First-principles data

Calculations on Ag2Mo2O7 (P-1) with r²SCAN yield a volume per atom of 14 A^3/atom. When Ag2Mo2O7 (P-1) is measured, the volume is 13.36 Å³/atom (diffraction).

Calculations on K₃CuS₂ (#167) with r²SCAN+rVV10 yield a Cu quadrupolar coupling magnitude of 60.1 MHz, a highest nuclear quadrupole resonance frequency of copper of 30.0 MHz, a main component Vzz of the EFG tensor at S of 4.23 ×10²¹ V/m², an electric field gradient asymmetry η at the sulfur nucleus of 0.00, a S quadrupolar coupling magnitude of 7.09 MHz and a highest nuclear quadrupole resonance frequency of sulfur of 3.55 MHz.

With r²SCAN, we obtain for La2MgGeO6 (R-3) (at 600 K) a size of cubic forces relative to harmonic forces in per cent for classical thermal motion of 19, a four-phonon share of heat-carrying phonon scattering in per cent of 24 and a percentage contribution of tunneling to thermal conductivity of 35.

Calculations on ZrTaSi₃C₅ (#8) with SevenNet-l3i5 (machine-learned potential) yield a volume per atom of 12 A^3/atom.

With r²SCAN+rVV10, we obtain for RbK₂Bi (#187) a computed band gap of 0.3 eV.

With r²SCAN, we obtain for MnPtCu2 (P4/mmm) a magnitude of the spin contribution to the manganese magnetic moment in the presence of SOC of 4.06 μ_B, a magnitude of the spin contribution to the platinum magnetic moment in the presence of SOC of 0.24 μ_B and a net spin moment with SOC of 4.66 μB per formula unit.

Calculations on a 2D form of ordered SnS₁.₅Se₀.₅ (#8) (2 layers thick) with HSE06@PBE (remark: doubtful) yield a VBM depth below vacuum of 7.0 eV.

With HSE06, we obtain for Li₂MgAl₄Te₈ (#81) a computed band gap of 2.6 eV.